DFT results

formula	space group	system	functional	remark	result	measured
NaNO3	No. 155	-	HSE06	-	calculated minimum direct band gap 5.510 eV	-
Sr2Pd3BiSb4	P-4m2	-	r²SCAN+rVV10	-	ratio of absorption cross-section to particle volume for a small sphere suspended in water at wavelengths of 400 to 700 nm 16 μm²/μm³; ratio of absorption cross-section to particle volume for a small sphere suspended in water at wavelengths of 700 to 1350 nm 7.4 μm²/μm³	-
CaB2C2	No. 140	P_C, growth conditions most conducive to defect formation	r²SCAN with HSE06 band edges	-	E_form (E_F at midgap) 2.10 eV	-
Hf-Zn compound Hf3Zn5	No. 65	-	r²SCAN+rVV10, from the Fermi surface	-	⟨ħω_p⟩ 3.65 eV	-
PbSn3Te4	Cmmm	neutral Te-on-Sn antisite (site 1 of 2), 32-atom cell, from the pure elements	r2SCAN	-	E_f 1.69 eV	-
Rb-K-Ag-Bi compound Rb2KAg3Bi2	No. 166	-	r²SCAN+rVV10	-	electron DOS effective mass 0.51 mₑ; 300 K effective density of conduction-band states N_C 9e+18 per cm³; energy offset of the second conduction band from the first 0.40 eV; valence-band hole effective mass 0.89 mₑ; hole DOS effective mass 4.9 mₑ; VB effective density of states at 300 K 2.7e+20 per cm³	-
HgBeSe2 (mercury beryllium selenide)	No. 33	Hg_i	HSE06	-	E(+2/+1) - E_VBM 1.52 eV; E_CBM - E(+2/+1) 0.40 eV; E(+1/0) - E_VBM 1.61 eV; E_CBM - E(+1/0) 0.31 eV	-
Lu2RuO6 (lutetium ruthenium oxide)	No. 2	-	r2SCAN	-	crystallographic density D_x 8.31 g/cc; signed distance to the hull of all other phases (positive above) 20 meV atom⁻¹; E_coh per atom 6.13 eV/atom	-
K2CuP3S9	P21/c	-	r²SCAN+rVV10	-	shear elastic modulus 8.7 GPa; E 22.6 GPa; ν 0.30; crystallographic density D_x 2.35 g/cc; bulk modulus (K) 17.8 GPa; A^U 1.0	-
LaBS3	No. 33	-	r2SCAN	-	refractive index for light polarized along the a axis 2.363; refractive index for light polarized along the b axis 2.477; refractive index for light polarized along the c axis 2.459	-
Ho(0001) on top of CaTa4O11(11-20)	-	-	r²SCAN+rVV10	-	closest atomic contact across the interface 2.16 Å; interfacial dipole shift -1.04 eV	-
Ag(111) contact to CaUO4(01-12)	-	-	r²SCAN+rVV10 with HSE06 band edges	this method failed a lab check: a barrier's change between two metals on one substrate	n-type barrier height 0.522 eV; p-type barrier height 3.06 eV	-
NdFe4B4	P42/n	-	r2SCAN	-	total magnetization excluding 4f moments 0.00 μB per formula unit	-
NaCl-type LaO	-	-	r2SCAN	-	elongation of the equilibrium morphology 1; flatness of the equilibrium crystal habit 1; fractional area of the dominant set of symmetry-equivalent faces on the Wulff polyhedron 63 %; mean specific surface energy of the Wulff polyhedron 0.916 J/m2; E_form (5 nm NP) -2.926 eV/atom; Wulff crystal sphericity 0.90	-
amorphous NbHfTaOx (Nb:Hf:Ta = 45:44:11)	-	-	r²SCAN+rVV10	a learned potential made the glass	electronic dielectric constant 4.55; static dielectric constant 20.8	-
Sn2In4AgLiSr2	No. 39	periodic 2/2 multilayer	PET-OMat-S (machine-learned potential)	-	G_H 18.00 GPa; E_VRH 46.04 GPa; Poisson's ratio ν_H in the Hill approximation 0.279; aggregate compressional wave velocity V_P 3.142 km/s; v_t (polycrystal) 1.739 km/s; Debye temperature (elastic) 191.0 K	-
Mg4V2O9 (magnesium vanadium oxide)	No. 165	600 K	r2SCAN	-	50% quantile of the κ_L-weighted phonon frequency distribution 97 1/cm; 90% quantile of the κ_L-weighted phonon frequency distribution 265 1/cm	-
Ruddlesden–Popper SnCs2I2Cl2	No. 139	p-type transport	r²SCAN+SOC	-	maximum PF/τ at 300 K 5.7 ×10¹⁰ W/(m K² s); maximum PF/τ at 600 K 10 ×10¹⁰ W/(m K² s); maximum PF/τ at 900 K 14 ×10¹⁰ W/(m K² s)	-
c-BN(110)/La3In interface	-	-	r²SCAN with HSE06 band edges	this method failed its lab check	n-type barrier height 2.76 eV; p-type barrier height 3.02 eV	-
Ir-Ga compound IrGa3	No. 136	193Ir Mössbauer parameters	r2SCAN	-	iridium isomer shift referenced to metallic iridium -0.46 mm/s	-
C15H14BrNO	P1	-	r²SCAN+rVV10	-	energy above the hull (EAH) 235 meV atom⁻¹; E_coh per atom 4.98 eV/atom; crystallographic density D_x 1.62 g/cc	-
NiBr2 (nickel bromide)	No. 166	-	r²SCAN+U+rVV10	-	formation energy per atom -0.67 eV/atom	formation enthalpy -212.1 kJ/mol (298 K)
Cu4MgO3 (copper magnesium oxide)	No. 115	-	r2SCAN	-	crystallographic density D_x 6.29 g/cc; signed distance to the hull of all other phases (positive above) 119 meV atom⁻¹; E_coh per atom 4.24 eV/atom; total DOS at the Fermi energy 0.20 per eV per atom	-
YNpO6H2	No. 2	-	r2SCAN	-	⟨q_Bader⟩(Y) 2.34 e; ⟨q_Bader⟩(Np) 3.00 e; ⟨q_Bader⟩(O) -1.09 e; ⟨q_Bader⟩(H) 0.60 e	-